First-principles data

compound & symmetry & case & method & remark & result & expt. \\
\hline
Th₂AsON & I-4m2 & - & DFT-HSE06 & - & ΔHf -2.42 eV/atom & - \\
Sr₃FeAlO₇ & I4mm & - & DFT-r2SCAN & - & density 5.25 g/cm3; energy relative to competing phases 16 meV atom⁻¹; E_coh 5.48 eV/atom; D(EF) 0.25 per eV per atom & - \\
Pt₄SnSe₆ & P3m1 & - & DFT-HSE06 & - & ΔHf -0.53 eV/atom & - \\
NaH & Fm-3m & - & PET-OMAD-S (machine-learned potential) & without LO-TO splitting & highest phonon wavenumber at q = 0 (without LO–TO splitting) 481 cm^-1 & highest zone-centre phonon 500.3 cm⁻¹ (powder, zone-centre TO phonon) \\
RbCdBr₃ & Pnma & - & r2SCAN+rVV10 & without LO-TO splitting & highest phonon wavenumber at q = 0 (without LO–TO splitting) 180 cm^-1 & - \\
K2NiAs2 & Cmcm & - & DFT-r2SCAN & - & density 3.73 g/cm3; E_coh 2.77 eV/atom; D(EF) 0.428 per eV per atom & - \\
HTB-FeF3 & Cmcm & - & r2SCAN+U & - & density 3.15 g/cm3; energy relative to competing phases 16 meV atom⁻¹ & FeF3 (R-3c): density 3.52 g/cm³ (293 K) \\
Fe₅Ti₃O₁₂ & P1 & transition: Curie & r2SCAN+U fit to orders, Monte Carlo & - & Curie temperature TC by total-energy mapping 267 K & - \\
PbBrCl & Pnma & - & r2SCAN+rVV10 & - & magnetic moment 0.00 μB/atom & - \\
NiRu & P4/mmm & - & PET-OMat-S (machine-learned potential) & - & frequency of the lowest Γ-point optical mode (negative values denote imaginary frequencies) 180.5 cm^-1 & - \\
PbCdS2 & R-3m & - & r2SCAN+rVV10 & - & density 6.94 g/cm3; energy relative to competing phases 34 meV atom⁻¹; E_coh 3.34 eV/atom & - \\
TiMo2 & I4/mmm & - & DFT-PBE & - & density of states within about 0.2 eV of the Fermi energy 0.807 states/eV per atom; mean Fermi velocity ⟨vF⟩ 4.711 10⁵ m/s; G_Hill 86.64 GPa; E_VRH 226.3 GPa; elastic constant C11 381.0 GPa; elastic constant C12 98.98 GPa & - \\